Computed values

## orthorhombic SrIrZn (Imma)
DFT (r2SCAN) results
reflectance (λ = 450 nm): 46 %
reflectance (λ = 550 nm): 57 %
reflectance (λ = 633 nm): 58 %
reflectance (λ = 650 nm): 58 %

## trigonal Ba₂CuPtO₆ (P3̄m1)
DFT (r2SCAN) results
N(E_F) including spin-orbit coupling: 0.42 per eV per atom

## Cu2ZnGeTe4 (I-42m), at 300 K
r2SCAN+rVV10 results
phonon thermal conductivity along the a axis: 11 W/(m·K)
LTC along the b-axis: 11 W/(m·K)
c-axis lattice thermal conductivity: 9.7 W/(m·K)
measured: thermal conductivity 3.8 W/(m K) (295 K, less the electrons' part, room-temperature lattice conductivity)

## Al5P2AsSb2 (R3m)
vdW-DF3-opt2 results
remark: doubtful: it includes the strain energy of another functional's geometry
heat of formation: -0.37 eV per atom

## monoclinic Ca₃MnFe₂O₈ (P2₁)
r2SCAN+U results
ratio of bulk to shear moduli (K/G): 2.17
longitudinal sound velocity: 7.68 km/s
v_t: 4.11 km/s
v_m: 4.59 km/s
Debye characteristic temperature: 602 K
minimal lattice thermal conductivity (k_min): 1.7 W/(m·K)

## monoclinic Ba₂MgGa₂P₄ (C2/m)
r2SCAN with spin–orbit coupling results
remark: The undoped crystal's own electrons and holes change the coefficient by 10 μV/K or more up to 10¹⁹ per cm³ at 600 K and up to 10²⁰ at 900 K, and the second set's often at heavier doping and lower temperature too. Those values, of which some even have their sign reversed, hang on the gap, and on giving electrons and holes the same relaxation time. r2SCAN usually makes a gap too narrow. HSE06 gives these bands a gap of 0.91 eV
σ/τ at zero doping and T = 300 K: 0.00015 ×10¹⁸ per Ω m s
σ/τ at zero doping and T = 600 K: 0.086 ×10¹⁸ per Ω m s
σ/τ at zero doping and T = 900 K: 0.86 ×10¹⁸ per Ω m s

## cubic GaAs(110) with a cubic NbN(100) overlayer
r2SCAN+rVV10 results
shortest film–substrate distance: 2.65 Å
dipole potential step across the interface: -1.83 eV

## tetragonal SrMnAs₂ (P4/nmm)
DFT (r2SCAN) results
mean interband ε″ (800–2500 nm): 8.7

## ZrS3 (P21/m), (001) surface
the study of adsorption in HSE06 (starting from r2SCAN+rVV10's structures) results
HSE06 adsorption energy of CO: 0.00 eV

## fluoro-tremolite Ca₂Mg₅Si₈O₂₂F₂
DFT (r2SCAN) results
static dielectric constant: 6.3

## orthorhombic TiSnO₄ (Cmmm)
r2SCAN+U results
K_0: 221 GPa

## tetragonal scheelite BiVO₄
r2SCANh results
theoretical minimum direct band gap: 3.25 eV
density: 7.11 g cm⁻³
signed distance to the hull of all other phases (positive above): -61 meV per atom
measured: BiVO4 (pucherite, Pbcn): density 6.57 g/cm³ (calculated from X-ray cell)